When Cu2Ga3La2 [Cmcm] is calculated with DFT (r2SCAN), the volume is 21.0 Å³/atom.
We ran DFT (PBEsol) on ordered ZnS0.8Te0.2 [R3m] (at 1.5 GPa) and found that its volume is 20.4 Å³/atom.
We ran DFT (LDA) on GaLa2Ni3 [P-6m2] and found that its volume is 18.9 Å³/atom.
We ran PET-OMat-S (machine-learned potential) on Rb3MnCl5 [I4/mcm] and found that its volume is 33.0 Å³/atom.
When B2 ScMg [Pm-3m] is calculated with DFT (r2SCAN), the volume is 23.3 Å³/atom.
When NaS2Sc [R-3m] is calculated with DFT (PBEsol), the volume is 19.7 Å³/atom.
We ran DFT (r2SCAN) on a chemically disordered alloy of Ir0.25Al3.75C3 [R-3m] and found that its volume is 11.6 Å³/atom.
We ran hybrid DFT (HSE06) on KAg2SbSe4 [I-42m] and found that its volume is 29.7 Å³/atom.
We ran hybrid DFT (HSE06) on AgCu5 [P4/mmm] (at 10 GPa) and found that its volume is 12.1 Å³/atom.
When ordered Rb1.5K1.5TeF [Fmmm] is calculated with DFT (LDA), the volume is 28.9 Å³/atom.
We ran r²SCAN+rVV10 on ordered RbYTe1.5S0.5 [P3m1] and found that its volume is 34.1 Å³/atom.
We ran DFT (r2SCAN) on rock-salt NaBr [Fm-3m] and found that its volume is 26.3 Å³/atom. Experiment gives it a volume of 26.65 Å³/atom (305 K, diffraction).
When F8HfZn2 [C2/m] is calculated with DFT (r2SCAN), the volume is 12.6 Å³/atom.
When Al3PtSc6 [P21/m] is calculated with DFT (r2SCAN), the volume is 20.0 Å³/atom.
When Nb8Re [I4/mmm] is calculated with DFT (r2SCAN), the volume is 17.6 Å³/atom.
When B2HfMo [Amm2] is calculated with PET-OMAD-S (machine-learned potential), the volume is 11.3 Å³/atom.